DFT results

scandium vanadate in Cmcm by GGA-PBEsol (remark: without LO-TO splitting) → highest optical phonon frequency at Γ 936 cm-1 [lab value: ScVO4 (I41/a): highest zone-centre phonon = 826.1 cm⁻¹ (powder, Raman)]
RbK2LaCl6 in R3 by r²SCAN (remark: without LO-TO splitting) → highest optical phonon frequency at Γ 243 cm-1
Co(SO4)2 in C2/m by r2SCAN+U+rVV10 (remark: without LO-TO splitting) → highest optical phonon frequency at Γ 1314 cm-1
MgRhPtAl in F-43m by GGA-PBEsol (remark: without LO-TO splitting) → highest optical phonon frequency at Γ 341 cm-1
ScTiN in P-6m2 by PET-OMAD-S (machine-learned potential) (remark: without LO-TO splitting) → highest optical phonon frequency at Γ 644 cm-1
SrMgAu2Ga2 in P-3m1 by HSE (remark: without LO-TO splitting) → highest optical phonon frequency at Γ 226 cm-1
YScCSe in P-3m1 by PET-MAD-S 1.6 (machine-learned potential) (remark: without LO-TO splitting) → highest optical phonon frequency at Γ 551 cm-1
NaYOsH6 in F-43m, under 8 GPa by GGA-PBEsol (remark: without LO-TO splitting) → highest optical phonon frequency at Γ 1992 cm-1